Computed values

LDA predicts that gahnite (Al2ZnO4) (uniaxially strained by +0.8% along [001]) has a mean atomic volume of 9.2 Å³/atom. Experimentally, unstrained Al2ZnO4 (Fd-3m) has a volume of 9.44 Å³/atom (diffraction). PBEsol+DMFT at 600 K, paramagnetic gives MnS2O7 (C2) (double counting: following, kelvin: 600) a calculated energy gap of the paramagnetic state from dynamical mean-field theory of 5.6 eV, a largest long-lived local moment along one axis in paramagnetic DMFT of 4.9 μB and a highest DMFT-calculated instantaneous local moment along the quantization axis of 4.88 μB. r²SCAN gives Cu3NaO2 (Ibam) a maximum eigenvalue of the hole effective-mass tensor of 5.127 m₀, an energy separation between the highest and second-highest valence bands at the VBM k-point of 0.02 eV and a heavier-carrier mean m* of 1.53 m₀. r²SCAN predicts that CuFeF5 (P-1) has a largest atomic magnetic moment of 3.86 μB, a magnetisation μ_0M of 0.00 T and an energy advantage of parallel spin alignment over the best alternative arrangement of -6 meV per magnetic atom. PBE predicts that GaNi4Li (Amm2) has a total magnetic moment per atom of 0.00 μ_B/atom. r²SCAN predicts that Al2Pt2Sr (P4/nmm) has a density ρ of 8.94 g/cm^3, a cohesive energy per atom of 5.13 eV/atom and a density of states at the Fermi energy of 0.47 per eV per atom. r²SCAN predicts that a substitutional Bi impurity in hcp Al (1 out of 48) has an energy of substitution of 1.99 eV. r²SCAN predicts that maldonite (BiAu2) has a mean atomic volume of 21.6 Å³/atom. In experiments on it, the volume is 20.87 Å³/atom (diffraction). r²SCAN predicts that Tl4Ca3O9 (C2/m) has a mean atomic volume of 13.9 Å³/atom. r²SCAN predicts that LiVN2 (P4/nmm) has a signed distance to the hull of all other phases (positive above) of 2 meV/atom. r²SCAN predicts that Li4Si3O8 (I-4) has a density ρ of 2.63 g/cm^3, a signed distance to the hull of all other phases (positive above) of 64 meV/atom and a cohesive energy per atom of 5.60 eV/atom. r²SCAN predicts that MoKP2Se7 (C2) has a density ρ of 3.88 g/cm^3, a signed distance to the hull of all other phases (positive above) of 82 meV/atom and a cohesive energy per atom of 3.25 eV/atom.